Computed values

r²SCAN predicts that HfLiNO (P4/mmm) has a formation energy of -2.4 eV per atom. r²SCAN gives LiSr3AuO6 (R-3c) a calculated least direct gap with spin-orbit coupling of 2.56 eV. r²SCAN gives FeSSe (P2₁/c) a mean Bader basin volume (Fe) of 9.7 Å³, a mean Bader basin volume (Se) of 18.4 Å³ and a mean Bader basin volume (S) of 16.7 Å³. r²SCAN predicts that Al on Ga's site next to interstitial F in wurtzite GaN (P63mc) (remark: Al_Ga–F_i can rearrange into a lower defect) has a transition level above valence band (+1/-1) of 0.09 eV. r2SCAN+rVV10 gives Fe₂Te₃Ti (P2₁/m) a magnetic moment of 0.0 μB per atom. HSE06 + SOC gives conduction-band electrons in AgGaTe₃Zn (Cm) a highest power factor over relaxation time (with a coefficient of at least 100 microvolt per K, 300 K) of 4.6 ×10¹⁰ W/(m K² s) and a highest power factor over relaxation time (with a coefficient of at least 100 microvolt per K, 600 K) of 19 ×10¹⁰ W/(m K² s). r2SCAN + SOC predicts that Sr3PN (Pm-3m) (remark: The undoped crystal's own electrons and holes change the coefficient by 10 μV/K or more up to 10¹⁸ per cm³ at 900 K, and the second set's often at heavier doping and lower temperature too. Those values hang on the gap, and on giving electrons and holes the same relaxation time. r2SCAN usually makes a gap too narrow. HSE06 gives these bands a gap of 1.29 eV) has a undoped Seebeck coefficient (600 K) of -139 μV/K and a undoped Seebeck coefficient (900 K) of -108 μV/K. r²SCAN predicts that Au₉InSn₂ (P-1) has a plasma frequency of 5.17 eV, a rms Fermi velocity of 8.31 ×10⁵ m/s, a resistivity times mean free path of 16.3 ×10⁻¹⁶ Ω m², a lowest plasma frequency of 4.77 eV, a highest plasma frequency of 5.72 eV and a resistivity times mean free path along best axis of 13.6 ×10⁻¹⁶ Ω m². r2SCAN+rVV10 predicts that BeIn₂Se₄ (I-42m) has an electron density of states mass of 0.17 m_e, an effective density of conduction states at 300 K of 1.8e+18 per cm³, a distance to the next conduction band of 1.85 eV, a hole mass of 0.84 m_e, a hole density of states mass of 1.4 m_e and an effective density of valence states at 300 K of 4.1e+19 per cm³. r²SCAN gives C₃MoW₃ (P6₃mc) a magnetic moment of 0.0 μB per atom. r²SCAN gives Hg₅Se₂Te₃ (R3m) (+0.75% uniaxial strain along [1-100]) a lowest optical phonon at the zone centre (negative if imaginary) of 15.23 cm⁻¹. Measurements on GaTe (C2/m) find a thermal conductivity of 8 W/(m K) (single crystal, 300 K, laser flash). r2SCAN+rVV10 gives monoclinic GaTe (C2/m) (at 300 K) a lattice thermal conductivity (a) of 2.2 W/(m K), a lattice thermal conductivity (b) of 10 W/(m K) and a lattice thermal conductivity (c) of 2.8 W/(m K). r2SCAN with HSE06 band edges gives interstitial Dy in Dy2O3 (P-3m1) (in the growth that favours it most) a formation energy with Fermi level at valence band top (charge +3) of -7.16 eV, a formation energy with Fermi level at valence band top (charge +2) of -3.00 eV, a formation energy with Fermi level at valence band top (charge +1) of 1.48 eV, a formation energy with Fermi level at valence band top (charge 0) of 6.47 eV and a formation energy with Fermi level at valence band top (charge -1) of 11.95 eV. LDA (VWN) gives Ge₂Pt₃SiTi₃ (I-4m2) (remark: doubtful) an electron effective mass of 0.52 electron masses. As measured, CaO4Se (tetragonal, I41/a) has a density of 3.93 g/cm³. r²SCAN gives CaO₄Se (C2/c) a density of 4.60 g/cm³ and a cohesive energy of 4.16 eV/atom. vdW-DF-C09 predicts that Ba2IrPtIn4 (Amm2) (-1% uniaxial strain along [010]) (remark: doubtful) has a density of states within about 0.2 eV of the Fermi level of 0.436 states/eV per atom. r2SCAN+rVV10 with HSE06 band edges predicts that the point defect Sr(Ra) in Ra₂Se₃Sr (P-3m1) has a unpaired electrons (charge +1) of 1 and a unpaired electrons (charge 0) of 0.00. r²SCAN predicts that HgMgS₄Zn₂ (R3m) has a lowest optical phonon at the zone centre (negative if imaginary) of 29.31 cm⁻¹. r²SCAN predicts that La₂Mn₁₂P₇ (P-6) has a states at the Fermi level of 0.55 per eV per atom. PBEsol predicts that a (11-20)-oriented surface of Ba₂IrNiZn₆ (R-3m) (13.2 Å film) has a density of states within about 0.2 eV of the Fermi level of 0.440 states/eV per atom. r²SCAN gives Ir₄Ta₃Ti (P4/mmm) (remark: metallic, and in good metals electrons carry most of the heat) a bulk over shear modulus of 2.55, a longitudinal sound speed of 4.90 km/s, a transverse sound speed of 2.49 km/s, a mean sound speed of 2.79 km/s, a Debye temperature of 332 K and a minimum lattice thermal conductivity of 0.88 W/(m K). r2SCAN and r2SCAN+rVV10 predicts that α-INZr has a static dielectric constant of 16. r²SCAN gives a (113)-oriented surface of CdSb₄Sm₂ (P-4m2) a surface energy of 0.7 J/m². r2SCAN with HSE06 band edges gives C on O's site in RbDyO2 (R-3m) (remark: further charges may be stable) a unpaired electrons (charge +4) of 0.00, a unpaired electrons (charge 0) of 2, a unpaired electrons (charge -1) of 1 and a unpaired electrons (charge -2) of 0.00.